Al2 La3 Sn3 in Cmcm by DFT-r2SCAN → volume per atom 27.6 Å3/atom
Ca6Si2Sb in Immm by DFT-r2SCAN → volume per atom 29.4 Å3/atom
half-Heusler ZrCoSb in F-43m by r2SCAN+D4 → volume per atom 18.5 Å3/atom
beta-BiFeO<sub>3</sub> by r2SCAN+U → volume per atom 12.0 Å3/atom; vs observed: BiFeO3 (R3c): volume 12.48 Å³/atom (diffraction)
Au2 Ba8 In1 Pd1 in P2/m by DFT-r2SCAN → volume per atom 50.5 Å3/atom
Fe1 O5 Pu1 Sr1 in C2/c by r2SCAN+U → volume per atom 15.3 Å3/atom
Cu1 In2 Sn1 Sr1 in I4mm by SevenNet-0 (machine-learned potential) → volume per atom 25.9 Å3/atom
Hg4 Mg1 S1 Te4 in I-4m2 by DFT-r2SCAN → volume per atom 33.1 Å3/atom
C<sub>6</sub>H<sub>10</sub>N<sub>2</sub>O<sub>4</sub> in Ibam by MACE-MPA-0+D3(BJ) (machine-learned potential) → volume per atom 8.4 Å3/atom; vs observed: volume 8.17 Å³/atom (293 K, diffraction)
C<sub>18</sub>H<sub>4</sub>Cl<sub>4</sub>As<sub>4</sub>S<sub>4</sub> in P-1, under 2 GPa pressure by DFT (LDA) → volume per atom 13.3 Å3/atom
Al1 Ge2 Sc2 in C2/m by DFT-r2SCAN → volume per atom 18.4 Å3/atom
La4Bi3Te in I4/mmm by DFT-r2SCAN → volume per atom 36.2 Å3/atom
InGa3O6 in R3m by HSE06+D3 → volume per atom 10.6 Å3/atom
Ag1 Al3 in P-1 by DFT-r2SCAN → volume per atom 16.4 Å3/atom
Rb2Pb2AsP in R3m by SevenNet-l3i5 (machine-learned potential) → volume per atom 36.8 Å3/atom
Ga1 Ir1 Ni1 Zn1 in F-43m by DFT-r2SCAN → volume per atom 12.9 Å3/atom
La5 Si1 Te4 in I4/m by r2SCAN+rVV10 → volume per atom 33.2 Å3/atom
In1 Nb3 in P4/mmm by DFT-r2SCAN → volume per atom 18.9 Å3/atom; vs observed: In1 Nb3 (Pm-3n): volume 18.64 Å³/atom (diffraction)
ordered Sc<sub>0.125</sub>Al<sub>0.875</sub>N in Cm by DFT-HSE06 → volume per atom 10.8 Å3/atom
C<sub>10</sub>H<sub>9</sub>CuN<sub>2</sub>O<sub>8</sub> in P-1 by r2SCAN+rVV10 → volume per atom 9.0 Å3/atom
Ca3 H2 In1 in Cmcm by DFT-r2SCAN → volume per atom 22.8 Å3/atom
Sb4 Sc2 Zn1 in P-4m2, biaxial ε<sub>∥</sub> = +1.6%, (001) plane by DFT-PBEsol → volume per atom 23.6 Å3/atom
Ag1 Ca1 S3 Sc1 in P2<sub>1</sub>/m by DFT-r2SCAN → volume per atom 20.5 Å3/atom
Nb1 Ni2 Se1 Te1 in Pnma by r2SCAN+rVV10 → volume per atom 18.5 Å3/atom